Computed values

## antimony(III) oxide (space group #227)
r²SCAN results
electronic permittivity by r2SCAN: 4.10

## RbAg3Te2 (space group #12)
DD-r²SCANH with spin-orbit coupling results
excess of the least direct gap over the band gap by DD-r2SCANH: 0.02 eV

## Y2ScGaN4 (space group #166)
PET-OMat-S (machine-learned potential) results
lowest optical phonon at the zone centre (negative if imaginary): 60.71 cm⁻¹

## GaAlN2 (space group #156)
r²SCAN+rVV10 results
density: 4.77 g/cm³
energy above competing phases: 8 meV/atom
cohesive energy: 5.28 eV/atom

## thallium bismuth selenide (space group #166)
HSE results
calculated band gap: 0.47 eV

## ZrPtGe (space group #216), (111) biaxial strain, ε = +2%
GGA-PBEsol results
shear modulus (Hill average): 61.29 GPa
Young's modulus (Hill average): 160.8 GPa
energy relative to the unstrained cell: 12.51 meV/atom
mean in-plane stress, positive in tension: 5.373 GPa
Poisson's ratio (Hill average): 0.312

## NaCuFe2Se3S (space group Cm)
r²SCAN results
calculated least direct gap: 0.97 eV

## CaInSe (space group #129)
r²SCAN+rVV10, for the best-conducting or the mean polarisation results
energy of the lowest plasmon for the best-conducting or the mean polarisation: 4.88 eV

## zinc-blende SiGe
PET-OMAD-S (machine-learned potential) results
transverse speed of sound in a polycrystal: 3.432 km/s
elastic Debye temperature: 409.8 K

## LiI (space group Fm-3m)
GGA-PBEsol results
shear modulus (Hill average): 15.14 GPa
Young's modulus (Hill average): 37.17 GPa
elastic constant C11: 42.85 GPa
elastic constant C12: 12.70 GPa
elastic constant C44: 15.19 GPa
experiment: shear modulus = 10.89 GPa (NaCl structure, polycrystal, 298 K, Voigt-Reuss-Hill average of single-crystal constants, from single-crystal elastic constants), Young's modulus = 27.45 GPa (NaCl structure, polycrystal, 298 K, Voigt-Reuss-Hill average of single-crystal constants, from single-crystal elastic constants), C11 = 29.07 GPa (NaCl structure, single crystal, 298 K, adiabatic, ultrasonic), C12 = 14 GPa (NaCl type, 298 K, adiabatic), C44 = 13.5 GPa (rock salt, single crystal)

## K3Au5In (space group Imma)
r²SCAN results
formation energy: -0.38 eV/atom

## LiLu3O5 (space group #147)
HSE results
calculated band gap: 5.88 eV

## CaFe3O5 (space group Cmcm)
GGA-PBE results
formation energy: -1.59 eV/atom

## zinc-blende beryllium sulphide, ε_[111] = -3%, uniaxial
GGA-PBE results
remark: without LO-TO splitting
highest zone-center phonon: 595 cm-1

## LiCaSb (space group #62)
r²SCAN results
formation energy: -1.11 eV/atom

## CeNBr (space group #129)
r²SCAN results
electronic permittivity: 7.76

## CsI (space group Fm-3m)
DFT-LDA results
volume: 52.0 Å³/atom
experiment: CsI (Pm-3m): volume = 47.62 Å³/atom (diffraction)

## 2H-tantalum diselenide (space group #194)
r²SCAN, for the best-conducting or the mean polarisation results
energy of the lowest plasmon for the best-conducting or the mean polarisation: 1.03 eV

## akimotoite (MgSiO3) (space group R-3), at 6 GPa
GLLB-SC results
electron effective mass: 0.45 m_e

## rock-salt copper(II) oxide
GGA-PBEsol results
bulk modulus: 206 GPa

## K2MnCrO4 (space group Pc)
r²SCAN+U results
density: 3.17 g/cm³

## ZrNbGaC (space group #187)
phonons alone in PBEsol, at 300 K results
mean free path of electrons at 300 K: 5.7 nm

## thorium diselenide (space group #85)
rev-vdW-DF2 results
magnetic moment: 0.00 μB/atom

## Li2ZnSiO4 (space group Pmn21)
r²SCAN results
density: 3.54 g/cm³
energy above competing phases: -36 meV/atom
cohesive energy: 5.08 eV/atom